| Crystal | Space group | Case | Functional | Remark | Result | measured |
|---|---|---|---|---|---|---|
| hexagonal La2O2S | P-3m1 | - | PET-OMAD-S (machine-learned potential) | - | shear modulus (Hill average) 41.69 GPa; Young's modulus (Hill average) 108.9 GPa; elastic constant C11 162.4 GPa; elastic constant C12 69.90 GPa; elastic constant C13 58.12 GPa; elastic constant C33 149.8 GPa | - |
| HfGe2SiO8 | Cmm2 | - | PBEsol | - | shear modulus (Hill average) 130.5 GPa; Young's modulus (Hill average) 330.8 GPa; hole mass (harmonic mean over directions) 1.579 m_e | - |
| RhAl3 | Pm-3m | - | PET-OMAD-S (machine-learned potential) | - | shear modulus (Hill average) 50.42 GPa; Young's modulus (Hill average) 134.7 GPa; elastic constant C11 198.0 GPa; elastic constant C12 105.7 GPa; elastic constant C44 53.48 GPa; Poisson's ratio (Hill average) 0.336 | - |
| Nb2WCN2 | P3m1 | - | PET-MAD-S 1.6 (machine-learned potential) | - | shear modulus (Hill average) 200.2 GPa; Young's modulus (Hill average) 484.7 GPa; elastic constant C11 510.8 GPa; elastic constant C12 164.4 GPa; elastic constant C13 121.4 GPa; elastic constant C33 684.8 GPa | - |
| rock-salt NaBr | Fm-3m | - | PBE | - | shear modulus (Hill average) 11.27 GPa; Young's modulus (Hill average) 28.32 GPa; elastic constant C11 38.57 GPa; elastic constant C12 9.84 GPa; elastic constant C44 9.57 GPa | shear modulus = 11.4 GPa, Young's modulus = 30 GPa (polycrystal, 298 K), C11 = 39.7 GPa (cubic, single crystal, 300 K), C12 = 10.01 GPa (cubic, single crystal, 300 K), C44 = 9.7 GPa (rock-salt, single crystal, 293 K) |
| ordered Al0.75Ga0.25As | P-43m | - | PBEsol | - | shear modulus (Hill average) 40.08 GPa; Young's modulus (Hill average) 101.3 GPa; highest zone-centre vibration of the computed cell 371.3 cm⁻¹; energy of mixing from GaAs and AlAs in the F-43m structure 3.277 meV/atom; Poisson's ratio (Hill average) 0.264; Vickers hardness (empirical estimate) 6.053 GPa | - |
| Tl2Bi2TeSe3 | Cm | - | PBEsol | - | shear modulus (Hill average) 21.69 GPa; Young's modulus (Hill average) 54.95 GPa; highest zone-centre vibration of the computed cell 138.4 cm⁻¹; energy of mixing from TlBiSe2 and TlBiTe2 in the R-3m structure 5.673 meV/atom; Poisson's ratio (Hill average) 0.267; longitudinal speed of sound in a polycrystal 2.875 km/s | - |
| CsAu | Pm-3m | - | PBEsol | - | shear modulus (Hill average) 8.24 GPa; Young's modulus (Hill average) 20.93 GPa; elastic constant C11 22.34 GPa; elastic constant C12 11.66 GPa; elastic constant C44 11.01 GPa | - |
| rutile GeO2 | P42/mnm | - | PET-OMAD-S (machine-learned potential) | - | shear modulus (Hill average) 128.0 GPa; Young's modulus (Hill average) 323.4 GPa; elastic constant C11 281.2 GPa; elastic constant C12 181.1 GPa; elastic constant C13 164.7 GPa; elastic constant C33 528.9 GPa | shear modulus = 150.8 GPa (rutile structure, 298 K, isotropic average), Young's modulus = 378 GPa (tetragonal), C11 = 337.2 GPa (single crystal, ultrasonics), C12 = 188.2 GPa (single crystal, ultrasonics), C13 = 187.4 GPa (rutile structure, 298 K), C33 = 599.4 GPa (single crystal, ultrasonics) |
| ordered Ge0.25Si0.75 | P3m1 | biaxial ε_∥ = -3%, (0001) plane | PBEsol | - | shear modulus (Hill average) 60.61 GPa; Young's modulus (Hill average) 152.8 GPa; elastic constant C11 202.9 GPa; elastic constant C12 68.05 GPa; elastic constant C13 47.69 GPa; elastic constant C33 223.8 GPa | - |
| NiRhAl2 | P4/mmm | - | SevenNet-0 (machine-learned potential) | - | shear modulus (Hill average) 34.47 GPa; Young's modulus (Hill average) 97.12 GPa; elastic constant C11 194.9 GPa; elastic constant C12 171.8 GPa; elastic constant C13 162.1 GPa; elastic constant C33 219.4 GPa | - |
| half-Heusler LuPtSb | F-43m | - | PBEsol | - | shear modulus (Hill average) 55.01 GPa; Young's modulus (Hill average) 142.5 GPa; elastic constant C11 181.6 GPa; elastic constant C12 83.00 GPa; elastic constant C44 59.19 GPa; Poisson's ratio (Hill average) 0.295 | - |
| WAl2 | Cmmm | lattice parameters set to TiAl2 values | EAM (force field) | - | shear modulus (Hill average) 23.68 GPa; Young's modulus (Hill average) 64.24 GPa | - |
| InN | - | at 4.5 gigapascals | PBEsol | - | shear modulus (Hill average) 52.17 GPa; Young's modulus (Hill average) 140.8 GPa; elastic constant C11 233.3 GPa; elastic constant C12 130.1 GPa; elastic constant C13 110.5 GPa; elastic constant C33 239.4 GPa | InN (P63mc): C11 = 225 GPa (film, grazing-incidence inelastic x-ray scattering), C13 = 108 GPa (film, grazing-incidence inelastic x-ray scattering), C33 = 265 GPa (film, grazing-incidence inelastic x-ray scattering); InN (wurtzite, P63mc) at ambient pressure: C12 = 104 GPa (300 K) |
| GeSi2 | P3m1 | - | PET-OMAD-S (machine-learned potential) | - | shear modulus (Hill average) 47.50 GPa; Young's modulus (Hill average) 119.1 GPa; elastic constant C11 151.0 GPa; elastic constant C12 49.53 GPa; elastic constant C13 40.77 GPa; elastic constant C33 160.1 GPa | - |
| rutile SnO2 | P42/mnm | rutile-type starting structure | r2SCAN | - | shear modulus (Hill average) 98.18 GPa; Young's modulus (Hill average) 254.4 GPa; elastic constant C11 253.9 GPa; elastic constant C12 174.7 GPa; elastic constant C13 151.9 GPa; elastic constant C33 437.8 GPa | shear modulus = 98 GPa (polycrystal, ultrasonic), Young's modulus = 263 GPa (298 K), C11 = 262 GPa (single crystal, ultrasonic pulse superposition), C12 = 177.2 GPa (single crystal), C13 = 155.5 GPa (cassiterite (rutile structure), 298 K), C33 = 449.6 GPa (cassiterite (rutile structure), 298 K) |
| zinc-blende BSb | - | - | PBEsol | - | shear modulus (Hill average) 85.81 GPa; Young's modulus (Hill average) 202.8 GPa; elastic constant C11 192.7 GPa; elastic constant C12 63.05 GPa; elastic constant C44 103.5 GPa; highest zone-centre vibration of the computed cell 629.8 cm⁻¹ | - |
| Sn6O | P-31m | - | GFN1-xTB (tight binding) | - | shear modulus (Hill average) 29.71 GPa; Young's modulus (Hill average) 84.63 GPa; elastic constant C11 260.2 GPa; elastic constant C12 151.1 GPa; elastic constant C13 145.6 GPa; elastic constant C33 267.1 GPa | - |
| HfTaNbN3 | I4mm | - | PET-MAD-S 1.6 (machine-learned potential) | - | shear modulus (Hill average) 123.0 GPa; Young's modulus (Hill average) 316.8 GPa; elastic constant C11 429.4 GPa; elastic constant C12 255.5 GPa; elastic constant C13 115.2 GPa; elastic constant C33 426.3 GPa | - |
| xenotime-type LuPO4 | - | at 12 gigapascals | PBEsol | - | shear modulus (Hill average) 76.46 GPa; Young's modulus (Hill average) 205.4 GPa; elastic constant C11 412.4 GPa; elastic constant C12 68.24 GPa; elastic constant C13 142.5 GPa | LuPO4 (I41/amd) at ambient pressure: shear modulus = 73.3 GPa (Hill average of elastic constants measured by Brillouin scattering), Young's modulus = 192.1 GPa (Hill average of elastic constants measured by Brillouin scattering), C11 = 320 GPa (Brillouin scattering), C12 = 36 GPa (Brillouin scattering), C13 = 115 GPa (Brillouin scattering) |
| alpha-BeSO4 | - | biaxial ε_∥ = +2.4%, (001) plane | PBEsol | - | shear modulus (Hill average) 31.70 GPa; Young's modulus (Hill average) 69.74 GPa; elastic constant C11 79.39 GPa; elastic constant C12 -24.04 GPa; elastic constant C13 21.85 GPa | - |
| B2NP | Amm2 | uniaxial strain ∥ [100]: -4.5% | PBE+D3(BJ) | - | shear modulus (Hill average) 70.83 GPa; Young's modulus (Hill average) 185.8 GPa; energy relative to the unstrained cell 31.09 meV/atom; uniaxial stress, positive in tension -19.18 GPa; Poisson's ratio (Hill average) 0.312 | - |
| cooperite (PtS) | - | - | PET-OMAD-S (machine-learned potential) | - | shear modulus (Hill average) 29.25 GPa; Young's modulus (Hill average) 81.85 GPa; elastic constant C11 183.2 GPa; elastic constant C12 66.97 GPa; elastic constant C13 129.3 GPa; elastic constant C33 290.9 GPa | - |
| CdS | Cmc21 | - | PBEsol | - | shear modulus (Hill average) 17.10 GPa; Young's modulus (Hill average) 46.95 GPa; Poisson's ratio (Hill average) 0.373; longitudinal speed of sound in a polycrystal 4.180 km/s; transverse speed of sound in a polycrystal 1.881 km/s; elastic Debye temperature 216.5 K | CdS (P63mc): shear modulus = 15 GPa, Young's modulus = 45 GPa, longitudinal speed of sound = 4.5 km/s (300 K), Debye temperature = 216 K (calorimetric, low-temperature limit, T = 0; Mn impurity present); CdS (hexagonal, P63mc): Poisson's ratio = 0.38 (polycrystal, 293 K); CdS (hexagonal, point group 6mm, P63mc): transverse speed of sound = 1800 m/s (single crystal, shear mode) |
| MnCoPdNi | Pmmm | - | MACE-MPA-0 (machine-learned potential) | - | shear modulus (Hill average) 80.70 GPa; Young's modulus (Hill average) 207.1 GPa; Poisson's ratio (Hill average) 0.283; longitudinal speed of sound in a polycrystal 5.442 km/s; transverse speed of sound in a polycrystal 2.992 km/s; elastic Debye temperature 423.9 K | - |
| ordered ZrAs1.25P0.75 | Pm | - | PET-OMat-S (machine-learned potential) | - | shear modulus (Hill average) 71.34 GPa; Young's modulus (Hill average) 177.2 GPa; highest zone-centre vibration of the computed cell 321.9 cm⁻¹; energy of mixing from ZrAs2 and ZrP2 in the Pnma structure 11.91 meV/atom | - |
| Sc2SN | P4/mmm | - | PBEsol | - | shear modulus (Hill average) 104.1 GPa; Young's modulus (Hill average) 252.3 GPa; highest zone-centre vibration of the computed cell 480.7 cm⁻¹; Poisson's ratio (Hill average) 0.212; longitudinal speed of sound in a polycrystal 8.464 km/s; transverse speed of sound in a polycrystal 5.117 km/s | - |
| ZnSe | - | - | LDA | - | shear modulus (Hill average) 30.94 GPa; Young's modulus (Hill average) 81.25 GPa; elastic constant C11 97.87 GPa; elastic constant C12 59.71 GPa; elastic constant C44 42.78 GPa | shear modulus = 29.1 GPa, Young's modulus = 75.4 GPa (polycrystal, ultrasonic pulse-echo overlap), C11 = 85.9 GPa (298 K), C12 = 48.8 GPa (cubic, 293 K), C44 = 44.05 GPa (cubic, single crystal, 298 K) |
| ordered CdTe0.5Se0.5 | Cm | - | PBEsol | - | shear modulus (Hill average) 13.94 GPa; Young's modulus (Hill average) 37.96 GPa; highest zone-centre vibration of the computed cell 174.6 cm⁻¹; energy of mixing from CdSe and CdTe in the P63mc structure 14.01 meV/atom; Poisson's ratio (Hill average) 0.362; longitudinal speed of sound in a polycrystal 3.344 km/s | - |
| Hg6SSe5 | P3m1 | - | AM05 | doubtful | shear modulus (Hill average) 16.67 GPa; Young's modulus (Hill average) 45.96 GPa; elastic constant C33 90.18 GPa; elastic constant C44 14.68 GPa; transverse speed of sound in a polycrystal 1.442 km/s; elastic Debye temperature 159.3 K | - |
| CsCl-type YCu | - | - | MACE-MPA-0 (machine-learned potential) | - | shear modulus (Hill average) 34.52 GPa; Young's modulus (Hill average) 89.12 GPa; elastic constant C11 108.3 GPa; elastic constant C12 52.38 GPa; elastic constant C44 39.76 GPa; Poisson's ratio (Hill average) 0.291 | C11 = 116 GPa, C12 = 48.4 GPa (300 K, experiment quoted from Morris et al. 2004), C44 = 32.3 GPa (300 K, experiment quoted from Morris et al. 2004), Poisson's ratio = 0.3 (from measured elastic constants) |
| ordered Ge0.125Si0.875 | Pm | - | PET-OMat-S (machine-learned potential) | - | shear modulus (Hill average) 59.62 GPa; Young's modulus (Hill average) 144.0 GPa | - |